Calculated properties

With r2SCAN meta-GGA, we obtain for copper molybdate-III (space group P-1, triclinic) (600 K) a cubic anharmonic force as a percentage of the harmonic force at classical thermal displacements of 21, a percentage contribution of four-phonon processes to the scattering of heat-carrying phonons of 22 and a coherences' conductivity κC as a percentage of total lattice thermal conductivity of 19.
With r2SCAN shifted to the HSE06 gap, we obtain for CuF9Hg2Rb3 (space group C2/m, monoclinic) a 589 nm refractive index along an indicatrix axis inclined at 38° to a of 1.62, a refractive index nb at 589 nm of 1.64 and a n (λ = 589 nm, E at 36° to c) of 1.64.
With r2SCAN meta-GGA, we obtain for MgO7P2Sn (space group P2_1/c, monoclinic) a Vzz at the Mg nucleus of 1.55 ×10²¹ V/m², an EFG asymmetry parameter η at the Mg site of 0.28, an absolute value of eQV_zz/h at the magnesium nucleus of 7.46 MHz, a highest nuclear quadrupole resonance frequency of magnesium of 2.21 MHz, a Vzz at the Sn nucleus of -20.1 ×10²¹ V/m² and an EFG asymmetry parameter η at the Sn site of 0.27.
Calculations on the trigonal Mg3Sb2 (0001)/cubic K2Te (111) interface with r2SCAN+rVV10 with HSE06 band edges yield a valence band offset Ev(Mg3Sb2) − Ev(K2Te) of 2.44 eV and a conduction band offset Ec(Mg3Sb2) − Ec(K2Te) of 0.18 eV.
With r2SCAN meta-GGA, we obtain for Mg2GaTaN4 (space group Pmn21) an elastic modulus c11 of 272 GPa, an elastic modulus c12 of 111 GPa, an elastic modulus c13 of 104 GPa, an elastic modulus c22 of 253 GPa, an elastic modulus c23 of 103 GPa and an elastic modulus c33 of 197 GPa.
With r2SCAN meta-GGA, we obtain for CoMnMo (space group Imma, orthorhombic) an average interband ε₂ between 800 and 2500 nm of 58.
Calculations on BCGa2Nb4 (space group P312, trigonal) with MS0 yield a N(E) within ~0.4 eV of EF of 0.357 states/eV per atom.
With r2SCAN meta-GGA, we obtain for PdTa4W3 (space group Pmmm, orthorhombic) a 450 nm reflectance of 53 %, a 550 nm reflectance of 60 %, a 633 nm reflectance of 63 % and a 650 nm reflectance of 63 %.
With r2SCAN meta-GGA, we obtain for Ag2CuPt3 (space group P-3m1, trigonal) (uniaxial strain ∥ [11-20]: -1%) a strain averaged over the two transverse directions of 0.317 %.
Calculations on GdGeIr (space group Pnma, orthorhombic) with r2SCAN meta-GGA yield a mass per unit volume of 12.27 g/cm³, an energy above the lowest-energy combination of other phases of -22 meV per atom, a crystal binding energy relative to isolated atoms of 5.95 eV atom⁻¹ and a DOS at EF of 0.39 per eV per atom.
With r2SCAN meta-GGA, we obtain for HgRhTeO6 (space group C2/c) a total magnetic moment per atom of 0.11 μB/atom.
Calculations on TlCoCl3 (space group Pbca) with r2SCAN+U shifted to the HSE06 gap yield a refractive index along the a axis at 589 nm of 2.00, a refractive index nb at 589 nm of 1.99 and a c-axis refractive index at 589 nm of 1.98.
Calculations on Ti4Ru (space group I4/m) with PET-MAD-S 1.6 (machine-learned potential) yield a formation energy per atom of -0.38 eV atom⁻¹.
With HSE06 + SOC, we obtain for As3Cd2Ge2P (space group C2, monoclinic) a 600 K conductivity-to-relaxation-time ratio (undoped) of 0.00067 ×10¹⁸ per Ω m s and a 900 K conductivity-to-relaxation-time ratio (undoped) of 0.020 ×10¹⁸ per Ω m s.
Calculations on Mn3PSe8 (space group R-3m) with r2SCAN+rVV10 (remark: may be too low, without LO-TO splitting) yield a max. phonon frequency of 338 cm⁻¹.
Calculations on the cubic Sc2O3 (100)/tetragonal ZrO2 (001) interface with r2SCAN+rVV10 with HSE06 band edges yield a valence band offset Ev(Sc2O3) − Ev(ZrO2) of 0.659 eV and a conduction band offset Ec(Sc2O3) − Ec(ZrO2) of 0.652 eV.
Calculations on FeTaO4 (space group I-4m2) (-1.2% biaxial strain in the (001) plane) with HSE06 hybrid DFT yield a computed bandgap of 3.49 eV.
Calculations on Rh2UO6 (space group P42/mnm) (at 600 K) with r2SCAN meta-GGA yield a κph ∥ a of 9.3 W/m-K, a κL,b of 9.3 W/m-K and a lattice thermal conductivity along the c axis of 10 W/m-K.
Calculations on GeSiSn2 (space group P-6m2, hexagonal) with DFT (PBEsol) yield a C33 of 122.6 GPa, a C44 of 28.29 GPa, a ν_VRH of 0.249, a HV (empirical estimate) of 5.186 GPa, a longitudinal wave speed cL in a polycrystal of 4.503 km s⁻¹ and an isotropic aggregate VS of 2.604 km s⁻¹.
Calculations on monoclinic lanthanum niobate with DFT (PBEsol) (remark: without LO-TO splitting) yield a highest phonon wavenumber at q = 0 (without LO–TO splitting) of 784 cm⁻¹. In experiments on it, the highest zone-centre phonon is 803.4 cm⁻¹ (monoclinic fergusonite, powder, 300 K, Raman spectroscopy).
With HSE06 hybrid DFT, we obtain for a (21-34) slab of O12TeY6 (space group R-3, rhombohedral) (terminated by Y2O3 over Y2TeO6, from the bulk band edges) an E_vac − E_CBM of 1.61 eV.
Calculations on C8H8N2Na2O14U (space group P-1, triclinic) with r2SCAN+U yield a Na root mean square displacement (1D RMSD) at 0 K of 0.072 Å, a U root mean square displacement (1D RMSD) at 0 K of 0.032 Å, a C root mean square displacement (1D RMSD) at 0 K of 0.056 Å, an O root mean square displacement (1D RMSD) at 0 K of 0.073 Å, a N root mean square displacement (1D RMSD) at 0 K of 0.056 Å and a H root mean square displacement (1D RMSD) at 0 K of 0.152 Å.
Calculations on InSnSb (space group Cm) with r2SCAN+rVV10 yield a density of states at the Fermi energy of 0.38 per eV per atom.
Calculations on AgInS2 (silver indium sulfide) (space group R-3m, rhombohedral) with r2SCAN meta-GGA yield a temperature coefficient of the band gap at 300 K of 0.15 meV/K, a band gap ZPR of -40 meV, a total bandgap shift (zero-point + thermal) at 300 K of 1 meV, a temperature-induced bandgap shift from 0 K to 300 K of 41 meV and an average ion-clamped dielectric constant of 9.50.